- VAsP (C2/m): r2SCAN bulk modulus 146 GPa
- Al2Si4O10(O2) (P-1): r²SCAN+rVV10 bulk modulus 56 GPa
- Sn₅Ge₁₀Pb (P3m1): MACE-MPA-0 (machine-learned potential) bulk modulus 52 GPa
- CaNi₄P₃ (P4/mmm): r2SCAN bulk modulus 145 GPa
- Mn₂RhSe₄ (C2/m): r2SCAN bulk modulus 75 GPa
- calcium hexaboride (CaB₆) (Pm3̄m): MS2 bulk modulus 158 GPa; vs experiment: bulk modulus 170 GPa (powder, synchrotron XRD in a diamond anvil cell at room temperature)
- Ru₅Rh₄ (I4/mmm): PBEsol bulk modulus 322 GPa
- Ti16Ru15Sb (R3m): r2SCAN bulk modulus 220 GPa
- MgHgS₂ (Pmn2₁): PET-OMAD-S (machine-learned potential) bulk modulus 57 GPa
- Y₂AgAu₃ (P4mm): r2SCAN bulk modulus 99 GPa
- Mg₃Be₄ON₄ (R3̄m): r2SCAN bulk modulus 192 GPa
- Zn₃BeS₄ (R3m): r2SCAN bulk modulus 82 GPa
- BaCrF₄ (C2/m): r²SCAN+U bulk modulus 39 GPa
- Y₃Rh₂Sb₃ (I4/mmm): r2SCAN bulk modulus 79 GPa
- Sc4ZrAg (P4/mmm): PBEsol bulk modulus 68 GPa
- La₄Ir₃Pd (Pmm2): r2SCAN bulk modulus 90 GPa
- Ir2HfSi (Cmcm): r2SCAN bulk modulus 255 GPa
- CuTaO3 (R-3c): r²SCAN+U+rVV10 bulk modulus 231 GPa
- CuNb₂Te₄ (Pm): r²SCAN+rVV10 bulk modulus 66 GPa
- NbCl5 (P21/c): r²SCAN+rVV10 bulk modulus 12 GPa
- La₂P (I4₁/amd): PBEsol bulk modulus 43 GPa
- Ba₂AuZn (R3m): r²SCAN+rVV10 bulk modulus 18 GPa
- Sr₂MnPt₂ (Immm): r2SCAN bulk modulus 68 GPa
- SrPd₂Al₂ (P4/nmm): r2SCAN bulk modulus 86 GPa
- CaAg5 (P6/mmm): r2SCAN bulk modulus 76 GPa
- CuCd₂ScTe₄ (Aem2): PET-OMAD-S (machine-learned potential) bulk modulus 46 GPa
- PdCr₂Te₄ (C2/m): PET-OMat-S (machine-learned potential) (remark: not the ground state) bulk modulus 51 GPa
- Ti₂CoAl₃ (P4/mmm): PBEsol bulk modulus 136 GPa
- KNaTa2O6 (Fm-3m): MACE-MPA-0+D3(BJ) (machine-learned potential) bulk modulus 187 GPa
- PtSi₃P₄ (I4̄2m): r2SCAN bulk modulus 115 GPa
- VMoRu (P4/nmm): r2SCAN bulk modulus 255 GPa
- calcium metatantalate (CaTa₂O₆) (P4/mmm): r2SCAN bulk modulus 219 GPa